crystal & symmetry & experiment & theory & result \\
\hline
FeNi4Rh4 & I4/mmm & - & DFT (r2SCAN) & EFG tensor eigenvalue Vzz for Fe -1.84 ×10²¹ V/m²; asymmetry parameter η of the Fe EFG tensor 0.00; EFG tensor eigenvalue Vzz for Ni -0.36 ×10²¹ V/m²; asymmetry parameter η of the Ni EFG tensor 0.41; Ni quadrupolar coupling constant CQ (absolute value) 1.39 MHz; maximum nickel nuclear quadrupole resonance (NQR) frequency 0.716 MHz \\
KTlCdCl6 & P312 & - & r2SCAN+rVV10 & EFG tensor eigenvalue Vzz for Cd 0.41 ×10²¹ V/m²; asymmetry parameter η of the Cd EFG tensor 0.00; EFG tensor eigenvalue Vzz for Cl 10.9 ×10²¹ V/m²; asymmetry parameter η of the Cl EFG tensor 0.98; Cl quadrupolar coupling constant CQ (absolute value) 21.6 MHz; maximum chlorine nuclear quadrupole resonance (NQR) frequency 12.4 MHz \\
BaCa2MgSi2O8 & P-3 & - & DFT (r2SCAN) & EFG tensor eigenvalue Vzz for Ba -11.7 ×10²¹ V/m²; asymmetry parameter η of the Ba EFG tensor 0.00; Ba quadrupolar coupling constant CQ (absolute value) 66.5 MHz; maximum barium nuclear quadrupole resonance (NQR) frequency 33.3 MHz; EFG tensor eigenvalue Vzz for Ca -0.99 ×10²¹ V/m²; asymmetry parameter η of the Ca EFG tensor 0.00 \\
LaNi2B & P6_222 & - & DFT (r2SCAN) & EFG tensor eigenvalue Vzz for La 7.56 ×10²¹ V/m²; asymmetry parameter η of the La EFG tensor 0.08; La quadrupolar coupling constant CQ (absolute value) 37.7 MHz; maximum lanthanum nuclear quadrupole resonance (NQR) frequency 8.07 MHz; EFG tensor eigenvalue Vzz for Ni 5.72 ×10²¹ V/m²; asymmetry parameter η of the Ni EFG tensor 0.59 \\
Ca4GaSb & Pnma & - & DFT (r2SCAN) & EFG tensor eigenvalue Vzz for Ga -4.87 ×10²¹ V/m²; asymmetry parameter η of the Ga EFG tensor 0.54; Ga quadrupolar coupling constant CQ (absolute value) 20.1 MHz; maximum gallium nuclear quadrupole resonance (NQR) frequency 10.5 MHz; EFG tensor eigenvalue Vzz for Sb 6.98 ×10²¹ V/m²; asymmetry parameter η of the Sb EFG tensor 0.47 \\
Nb2CSe & P6_3/mmc & - & DFT (r2SCAN) & EFG tensor eigenvalue Vzz for Se 8.60 ×10²¹ V/m²; asymmetry parameter η of the Se EFG tensor 0.00 \\
Sr2CuH6 & I4/mmm & - & DFT (r2SCAN) & EFG tensor eigenvalue Vzz for Sr -0.13 ×10²¹ V/m²; asymmetry parameter η of the Sr EFG tensor 0.00; Sr quadrupolar coupling constant CQ (absolute value) 0.927 MHz; maximum strontium nuclear quadrupole resonance (NQR) frequency 0.154 MHz; EFG tensor eigenvalue Vzz for Cu -4.04 ×10²¹ V/m²; asymmetry parameter η of the Cu EFG tensor 0.00 \\
La2YRh4Sb3 & P-4m2 & - & DFT (r2SCAN) & EFG tensor eigenvalue Vzz for La 6.42 ×10²¹ V/m²; asymmetry parameter η of the La EFG tensor 0.01; La quadrupolar coupling constant CQ (absolute value) 32.0 MHz; maximum lanthanum nuclear quadrupole resonance (NQR) frequency 6.85 MHz; EFG tensor eigenvalue Vzz for Y 9.89 ×10²¹ V/m²; asymmetry parameter η of the Y EFG tensor 0.00 \\
KNa2CrF6 & P21/c & - & r2SCAN+U & EFG tensor eigenvalue Vzz for K -4.17 ×10²¹ V/m²; asymmetry parameter η of the K EFG tensor 0.37; K quadrupolar coupling constant CQ (absolute value) 6.09 MHz; maximum potassium nuclear quadrupole resonance (NQR) frequency 3.11 MHz; EFG tensor eigenvalue Vzz for Na -0.90 ×10²¹ V/m²; asymmetry parameter η of the Na EFG tensor 0.35 \\
Ge(PO4)F & Pnma & - & DFT (r2SCAN) & EFG tensor eigenvalue Vzz for Ge 13.6 ×10²¹ V/m²; asymmetry parameter η of the Ge EFG tensor 0.18; Ge quadrupolar coupling constant CQ (absolute value) 64.6 MHz; maximum germanium nuclear quadrupole resonance (NQR) frequency 10.7 MHz; EFG tensor eigenvalue Vzz for P 1.05 ×10²¹ V/m²; asymmetry parameter η of the P EFG tensor 0.76 \\
lithium metaplumbate (Li2PbO3) & C2/c & - & DFT (r2SCAN) & EFG tensor eigenvalue Vzz for Pb -9.56 ×10²¹ V/m²; asymmetry parameter η of the Pb EFG tensor 0.11 \\
Ba2RuCuGa6 & R-3m & - & DFT (r2SCAN) & EFG tensor eigenvalue Vzz for Ga -9.80 ×10²¹ V/m²; asymmetry parameter η of the Ga EFG tensor 0.14; Ga quadrupolar coupling constant CQ (absolute value) 40.5 MHz; maximum gallium nuclear quadrupole resonance (NQR) frequency 20.3 MHz \\
indium (In) & Cmcm & In (I4/mmm): quadrupole coupling = 45.24 MHz (for In, for ¹¹⁵In, at 4.2 K, by nuclear quadrupole resonance, on a polycrystal) & DFT (r2SCAN) & EFG tensor eigenvalue Vzz for In -5.58 ×10²¹ V/m²; asymmetry parameter η of the In EFG tensor 0.13; In quadrupolar coupling constant CQ (absolute value) 104 MHz; maximum indium nuclear quadrupole resonance (NQR) frequency 17.3 MHz \\
MgZn6Ga6 & P6/mmm & - & DFT (r2SCAN) & EFG tensor eigenvalue Vzz for Mg 1.34 ×10²¹ V/m²; asymmetry parameter η of the Mg EFG tensor 0.00; Mg quadrupolar coupling constant CQ (absolute value) 6.43 MHz; maximum magnesium nuclear quadrupole resonance (NQR) frequency 1.93 MHz; EFG tensor eigenvalue Vzz for Zn 2.09 ×10²¹ V/m²; asymmetry parameter η of the Zn EFG tensor 0.77 \\
Sc4GaC2As & P-6m2 & - & DFT (r2SCAN) & EFG tensor eigenvalue Vzz for Ga -21.3 ×10²¹ V/m²; asymmetry parameter η of the Ga EFG tensor 0.00; Ga quadrupolar coupling constant CQ (absolute value) 88.2 MHz; maximum gallium nuclear quadrupole resonance (NQR) frequency 44.1 MHz; EFG tensor eigenvalue Vzz for C 0.32 ×10²¹ V/m²; asymmetry parameter η of the C EFG tensor 0.00 \\
HgGaAlSe4 & I-4 & - & r2SCAN+rVV10 & EFG tensor eigenvalue Vzz for Ga -1.59 ×10²¹ V/m²; asymmetry parameter η of the Ga EFG tensor 0.00; Ga quadrupolar coupling constant CQ (absolute value) 6.57 MHz; maximum gallium nuclear quadrupole resonance (NQR) frequency 3.28 MHz; EFG tensor eigenvalue Vzz for Al 0.70 ×10²¹ V/m²; asymmetry parameter η of the Al EFG tensor 0.00 \\